Crystal & Space group & System & Theory & Remark & Result & expt. \\
\hline
2H-WSe2 & P63/mmc & - & DFT (PBEsol) & - & theoretical min. direct gap 1.477 eV & smallest direct gap = 1.69 eV (as the energy of the A exciton, extrapolated to 0 K, by reflectance contrast spectroscopy, on a flake 20 nm thick) \\
C10H8I2N2Pt & C2/c & at 2 GPa & rVV10 & doubtful: the cell may not be fully relaxed & theoretical min. direct gap 1.350 eV & - \\
Rb2LaScS4 & P2/m & - & DFT (PBEsol) & - & theoretical min. direct gap 1.919 eV & - \\
ordered BiSeI0.5Br0.5 & Pm & - & DD-r²SCANH & - & theoretical min. direct gap 2.510 eV & - \\
ordered Ga0.5In0.5P0.5Sb0.5 & I2_12_12_1 & - & DFT (r2SCAN) & - & theoretical min. direct gap 0.259 eV & - \\
lead strontium sulfide (Pb2SrS3) & P-3m1 & on the lattice of Ba2SrS3 & B1WC & - & theoretical min. direct gap 1.956 eV & - \\
Ag2In2STe3 & C2 & at 6 GPa & DFT (r2SCAN) & - & theoretical min. direct gap 1.110 eV & - \\
P2S3 & Pnma & - & r²SCAN+D3(BJ) & - & theoretical min. direct gap 1.060 eV & - \\
scandium aluminum fluoride (Sc2AlF9) & P-3m1 & -0.8% biaxial strain in the (0001) plane & DFT (PBEsol) & - & theoretical min. direct gap 6.529 eV & - \\
magnesium zinc nitride (Mg2ZnN2) & I4/mmm & at 12 GPa & hybrid DFT (HSE06) & - & theoretical min. direct gap 1.207 eV & - \\
orthorhombic CaZrO3 & Pnma & - & CAM-B3LYP & - & theoretical min. direct gap 8.869 eV; median optical transition energy E_med 13.67 eV & - \\
Sc2GeSe4 & Fd-3m & - & hybrid DFT (HSE06) & - & theoretical min. direct gap 1.426 eV; hole effective mass (harmonic mean over directions) 0.398 m₀ & - \\